First-principles data

We ran r2SCAN+DMFT at 600 K with a fixed double counting, paramagnetic on Mn2NbAl in Fm-3m (double counting: fixed, bands: r2scan, kelvin: 600) and found that its charge gap of the paramagnetic DMFT solution is 0.0 eV, its largest PM-state long-lived site magnetic moment along one axis calculated with DMFT is 1.21 μB and its largest instantaneous local magnetic moment along one axis from DMFT is 2.26 μB. When Cr$_{3}$Fe$_{3}$Ga$_{2}$B in P$\bar{6}$2m (double counting: fixed, bands: r2scan, kelvin: 600) is calculated with r2SCAN+DMFT at 600 K with a fixed double counting, paramagnetic, the charge gap of the paramagnetic DMFT solution is 0.0 eV, the long-time local moment from DMFT is 1.67 μB and the DMFT local moment μ$_{loc}$ (instantaneous) is 2.6 μB. When V$_{3}$GaC in Cmcm is calculated with r2SCAN+DMFT at 600 K with a fixed double counting, paramagnetic, the charge gap of the paramagnetic DMFT solution is 0.0 eV, the correlation-induced mass enhancement calculated with DMFT is 1.24, the γ$_{DMFT}$ per f.u. is 7.1 mJ/(mol K²), the largest instantaneous local magnetic moment along one axis from DMFT is 1.80 μB and the largest PM-state long-lived site magnetic moment along one axis calculated with DMFT is 0.12 μB. When Ca$_{3}$YTiNb$_{3}$O$_{12}$ in Pc (double counting: fixed, bands: pbesol, kelvin: 600) is calculated with PBEsol+DMFT at 600 K with a fixed double counting, paramagnetic, the charge gap of the paramagnetic DMFT solution is 0.0 eV, the correlation-induced mass enhancement calculated with DMFT is 1.51, the γ$_{DMFT}$ per f.u. is 34.6 mJ/(mol K²), the largest PM-state long-lived site magnetic moment along one axis calculated with DMFT is 0.42 μB and the largest instantaneous local magnetic moment along one axis from DMFT is 1.54 μB. We ran r2SCAN+DMFT at 600 K with a fixed double counting, paramagnetic on Fe$_{5}$SiB$_{2}$ in I4/mcm and found that its charge gap of the paramagnetic DMFT solution is 0.0 eV, its largest instantaneous local magnetic moment along one axis from DMFT is 1.86 μB and its largest PM-state long-lived site magnetic moment along one axis calculated with DMFT is 0.76 μB. As measured, it has a band gap of 0 eV (metallic, no gap). We ran r2SCAN+DMFT at 600 K with a fixed double counting, paramagnetic on TiFeGe in P$\bar{6}$2m and found that its charge gap of the paramagnetic DMFT solution is 0.0 eV, its largest instantaneous local magnetic moment along one axis from DMFT is 1.90 μB and its largest PM-state long-lived site magnetic moment along one axis calculated with DMFT is 0.92 μB. We ran r2SCAN+DMFT at 600 K with a fixed double counting, paramagnetic on FeNi2 in Immm (double counting: fixed, kelvin: 600) and found that its charge gap of the paramagnetic DMFT solution is 0.0 eV. When FeCu in P4/mmm (double counting: fixed, kelvin: 600) is calculated with r2SCAN+DMFT at 600 K with a fixed double counting, paramagnetic, the charge gap of the paramagnetic DMFT solution is 0.0 eV, the largest PM-state long-lived site magnetic moment along one axis calculated with DMFT is 2.07 μB and the largest instantaneous local magnetic moment along one axis from DMFT is 2.47 μB. When Ba$_{3}$Rh in Immm is calculated with PBEsol+DMFT at 600 K with a fixed double counting, paramagnetic, the charge gap of the paramagnetic DMFT solution is 0.0 eV, the correlation-induced mass enhancement calculated with DMFT is 1.01, the γ$_{DMFT}$ per f.u. is 6.7 mJ/(mol K²), the largest instantaneous local magnetic moment along one axis from DMFT is 0.83 μB and the largest PM-state long-lived site magnetic moment along one axis calculated with DMFT is 0.01 μB. When Mn$_{3}$Pd$_{12}$Cd in P4/mmm is calculated with PBEsol+DMFT at 600 K with a fixed double counting, paramagnetic, the charge gap of the paramagnetic DMFT solution is 0.0 eV, the largest instantaneous local magnetic moment along one axis from DMFT is 4.20 μB and the long-time local moment from DMFT is 4.12 μB. When Mn2TiSi in Fm-3m (double counting: fixed, bands: pbesol, kelvin: 600) is calculated with PBEsol+DMFT at 600 K with a fixed double counting, paramagnetic, the charge gap of the paramagnetic DMFT solution is 0.0 eV, the correlation-induced mass enhancement calculated with DMFT is 1.92, the γ$_{DMFT}$ per f.u. is 26.1 mJ/(mol K²), the long-time local moment from DMFT is 0.81 μB and the DMFT local moment μ$_{loc}$ (instantaneous) is 2.05 μB. When Ti5Mn4 in C2/m (double counting: fixed, bands: pbesol, kelvin: 600) is calculated with PBEsol+DMFT at 600 K with a fixed double counting, paramagnetic, the charge gap of the paramagnetic DMFT solution is 0.0 eV, the correlation-induced mass enhancement calculated with DMFT is 1.40, the γ$_{DMFT}$ per f.u. is 40.9 mJ/(mol K²), the largest PM-state long-lived site magnetic moment along one axis calculated with DMFT is 0.90 μB and the largest instantaneous local magnetic moment along one axis from DMFT is 2.26 μB. We ran PBEsol+DMFT at 600 K, paramagnetic on Mn$_{3}$Te$_{4}$ in Cmmm (double counting: following, bands: pbesol, kelvin: 600) and found that its charge gap of the paramagnetic DMFT solution is 0.0 eV, its largest PM-state long-lived site magnetic moment along one axis calculated with DMFT is 4.60 μB and its largest instantaneous local magnetic moment along one axis from DMFT is 4.65 μB. We ran PBEsol+DMFT at 600 K with a fixed double counting, paramagnetic on nickeline (NiAs) and found that its charge gap of the paramagnetic DMFT solution is 0.0 eV, its correlation-induced mass enhancement calculated with DMFT is 1.21, its γ$_{DMFT}$ per f.u. is 2.6 mJ/(mol K²), its largest instantaneous local magnetic moment along one axis from DMFT is 1.01 μB and its largest PM-state long-lived site magnetic moment along one axis calculated with DMFT is 0.05 μB. In experiments on it, the band gap is 0 eV (niccolite, metallic, no gap). When MnCoB$_{2}$ in Pmc2$_{1}$ (j: 1.0, double counting: fixed, bands: r2scan, kelvin: 600) is calculated with r2SCAN+DMFT at 600 K with J = 1 eV and a fixed double counting, paramagnetic, the charge gap of the paramagnetic DMFT solution is 0.0 eV, the largest PM-state long-lived site magnetic moment along one axis calculated with DMFT is 1.55 μB and the largest instantaneous local magnetic moment along one axis from DMFT is 2.45 μB. When ZnTi$_{2}$Te$_{4}$ in C2/m is calculated with PBEsol+DMFT at 600 K with a fixed double counting, paramagnetic, the charge gap of the paramagnetic DMFT solution is 0.0 eV, the correlation-induced mass enhancement calculated with DMFT is 1.61, the γ$_{DMFT}$ per f.u. is 31.8 mJ/(mol K²), the largest instantaneous local magnetic moment along one axis from DMFT is 1.69 μB and the largest PM-state long-lived site magnetic moment along one axis calculated with DMFT is 0.58 μB. We ran r2SCAN+DMFT at 600 K with a fixed double counting, paramagnetic on Ta$_{2}$WRu in Fm$\bar{3}$m and found that its charge gap of the paramagnetic DMFT solution is 0.0 eV, its correlation-induced mass enhancement calculated with DMFT is 1.02 and its long-time local moment from DMFT is 0.03 μB. We ran PBEsol+DMFT at 600 K with a fixed double counting, paramagnetic on CoNb$_{4}$SiTe$_{4}$ in Ibam (double counting: fixed, bands: pbesol, kelvin: 600) and found that its charge gap of the paramagnetic DMFT solution is 0.0 eV, its correlation-induced mass enhancement calculated with DMFT is 1.69, its γ$_{DMFT}$ per f.u. is 15.9 mJ/(mol K²), its largest PM-state long-lived site magnetic moment along one axis calculated with DMFT is 0.72 μB and its largest instantaneous local magnetic moment along one axis from DMFT is 1.73 μB. When Pd$_{2}$TiIn in Fm$\bar{3}$m (double counting: fixed, bands: r2scan, kelvin: 600) is calculated with r2SCAN+DMFT at 600 K with a fixed double counting, paramagnetic, the charge gap of the paramagnetic DMFT solution is 0.0 eV, the correlation-induced mass enhancement calculated with DMFT is 1.21, the γ$_{DMFT}$ per f.u. is 9.3 mJ/(mol K²), the largest PM-state long-lived site magnetic moment along one axis calculated with DMFT is 0.25 μB and the largest instantaneous local magnetic moment along one axis from DMFT is 1.58 μB. We ran PBEsol+DMFT at 600 K with a fixed double counting, paramagnetic on Ca3Ti2VN6 in P-3m1 (double counting: fixed, bands: pbesol, kelvin: 600) and found that its charge gap of the paramagnetic DMFT solution is 0.0 eV, its correlation-induced mass enhancement calculated with DMFT is 1.60, its γ$_{DMFT}$ per f.u. is 18.9 mJ/(mol K²), its largest PM-state long-lived site magnetic moment along one axis calculated with DMFT is 0.58 μB and its largest instantaneous local magnetic moment along one axis from DMFT is 1.72 μB. When Nb$_{4}$Mn$_{2}$Be$_{5}$Si in Amm2 (double counting: fixed, bands: r2scan, kelvin: 600) is calculated with r2SCAN+DMFT at 600 K with a fixed double counting, paramagnetic, the charge gap of the paramagnetic DMFT solution is 0.0 eV, the correlation-induced mass enhancement calculated with DMFT is 1.50, the γ$_{DMFT}$ per f.u. is 35.0 mJ/(mol K²), the largest PM-state long-lived site magnetic moment along one axis calculated with DMFT is 1.00 μB and the largest instantaneous local magnetic moment along one axis from DMFT is 2.21 μB. We ran r2SCAN+DMFT at 600 K with a fixed double counting, paramagnetic on Ni$_{13}$Pt$_{2}$ in P$\bar{1}$ (double counting: fixed, kelvin: 600) and found that its charge gap of the paramagnetic DMFT solution is 0.0 eV and its largest PM-state long-lived site magnetic moment along one axis calculated with DMFT is 0.34 μB. When Hf$_{8}$CoPd$_{9}$Sn$_{8}$ in F$\bar{4}$3m (double counting: fixed, bands: r2scan, kelvin: 600) is calculated with r2SCAN+DMFT at 600 K with a fixed double counting, paramagnetic, the charge gap of the paramagnetic DMFT solution is 0.0 eV, the largest PM-state long-lived site magnetic moment along one axis calculated with DMFT is 1.41 μB and the largest instantaneous local magnetic moment along one axis from DMFT is 1.71 μB.